{"formula": "rhombohedral Ba2PdCu", "sg": "#160", "xc": "r²SCAN+rVV10", "average volume per atom [Å3/atom]": 36.1}
{"formula": "Hf3Pd", "sg": "Cmcm", "xc": "r²SCAN", "average volume per atom [Å3/atom]": 20.5}
{"formula": "monoclinic Ca2CrN3", "sg": "#15", "xc": "r²SCAN", "average volume per atom [Å3/atom]": 13.6, "experiment": "Ca2CrN3 (P-1): volume 13.78 Å³/atom (173 K, diffraction)"}
{"formula": "monoclinic Pb3SnTe4", "sg": "#12", "case": "+0.5% biaxial strain parallel to (001)", "xc": "GFN1-xTB (tight binding)", "average volume per atom [Å3/atom]": 28.9}
{"formula": "monoclinic K2Ho2US6", "sg": "#12", "xc": "r²SCAN+rVV10", "average volume per atom [Å3/atom]": 27.7}
{"formula": "HfP2S6", "sg": "Fdd2", "xc": "r²SCAN+rVV10", "average volume per atom [Å3/atom]": 26.1}
{"formula": "HfNi2Si2", "sg": "I4/mmm", "xc": "MS0", "average volume per atom [Å3/atom]": 13.2}
{"formula": "rhombohedral CuAuSn6", "sg": "#148", "xc": "PBEsol", "average volume per atom [Å3/atom]": 23.9}
{"formula": "MgBeHg4S6", "sg": "Cm", "xc": "PBEsol", "average volume per atom [Å3/atom]": 22.6}
{"formula": "tetragonal LaIrPtSn2", "sg": "#129", "xc": "r²SCAN", "average volume per atom [Å3/atom]": 22.4}
{"formula": "orthorhombic YTaN2", "sg": "#62", "xc": "r²SCAN", "average volume per atom [Å3/atom]": 12.5}
{"formula": "HfNb2In", "sg": "Imm2", "xc": "r²SCAN", "average volume per atom [Å3/atom]": 19.7}